DFT results

[r2SCAN+rVV10] C24H18N10O10 (space group P-1): minimum H–N interatomic distance = 1.02 Å, minimum C–H interatomic distance = 1.08 Å, minimum O–N interatomic distance = 1.22 Å, minimum C–O interatomic distance = 1.24 Å, N–N nearest-neighbor distance = 1.25 Å, minimum C–N interatomic distance = 1.33 Å
[DFT-r2SCAN] Pd2Ga (space group Pnma): cell parameter a = 5.540 Å, lattice constant b = 4.055 Å, length of lattice vector c = 7.798 Å; vs lab value: a = 5.493, b = 4.064, c = 7.814 Å (diffraction, on the paper's own axes)
[r2SCAN+U] MnTi(PO4)2 (space group P21/m): magnetic transition temperature (MFA) = 8.2 K, Θ_CW = -7.9 K, bandwidth of spin-wave excitations = 0.88 meV, fastest spin-wave speed = 0.79 km/s
[DFT-r2SCAN] FeCuZn6 (space group P4/mmm): average atomic basin volume of iron from Bader analysis = 12.9 Å³, average atomic basin volume of copper from Bader analysis = 13.1 Å³, average atomic basin volume of zinc from Bader analysis = 13.2 Å³
[DFT-PBEsol] LaIrGaSi (space group Cmcm): density of states within about 0.2 eV of the Fermi energy = 0.668 states/eV per atom, Hill-averaged shear modulus G_H = 34.29 GPa, isotropic Young's modulus in the Voigt–Reuss–Hill (VRH) scheme = 93.51 GPa, Poisson's ratio ν_H in the Hill approximation = 0.364, polycrystalline longitudinal elastic wave velocity v_l = 4.219 km/s, v_t (polycrystal) = 1.952 km/s
[DFT-r2SCAN] B4ScW (space group Pbam): ΔH_f = -0.62 eV per atom
[DFT-r2SCAN] cubic diamond (carbon), aluminum–phosphorus defect pair (Al_{C}–P_{C}): metastable charge-state transition level (-1/-2) referenced to the VBM = 3.90 eV
[r2SCAN+rVV10] As3GeLa8Te4 (space group R-3m): ε_2^inter(3 eV) = 6.9, ε_2^inter(5 eV) = 9.1
[optB88-vdW] B2C2Li (space group R-3m): mean atomic volume = 8.4 Å^3/atom
[DFT-HSE06] double perovskite calcium magnesium tungstate, calcium-on-magnesium antisite defect: charge-state transition level (+2/+1) under the CBM = 4.19 eV, charge-state transition level (+1/0) referenced to the VBM = 0.77 eV, donor ionization energy (+1/0) = 4.08 eV
[r2SCAN+rVV10] La4GeTeSe2 (space group P2/m): minimum La–Se interatomic distance = 3.04 Å, minimum La–Ge interatomic distance = 3.05 Å, minimum La–Te interatomic distance = 3.19 Å
[DFT-r2SCAN] CdPSbSn (space group Cc), (10-1) slab: E_surf = 0.48 J/m2
[r2SCAN with HSE06's shift] glassy Se49Ge37Te14 (remark: a learned potential made the glass): refractive index (1550 nm) = 2.994
[r2SCAN+rVV10 with HSE06 band edges] trigonal tellurium (space group P3121), lithium at an interstitial site, under the most favorable growth conditions for the defect: defect formation energy of the +1 charge state for E_F at the valence band edge = 0.48 eV, defect formation energy of the 0 charge state for E_F at the valence band edge = 1.08 eV
[r2SCAN+rVV10 with HSE06 band edges] ZnO(0001)B/ZrSe2(0001), fit 2: valence-band offset (ZnO minus ZrSe2) = -0.393 eV, conduction-band offset (ZnO minus ZrSe2) = 1.28 eV
[HSE06 + SOC] CoPSe (space group P21/c), holes: (S²σ/τ)_max at T = 300 K = 5.4 ×10¹⁰ W/(m K² s), (S²σ/τ)_max at T = 600 K = 15 ×10¹⁰ W/(m K² s), (S²σ/τ)_max at T = 900 K = 27 ×10¹⁰ W/(m K² s)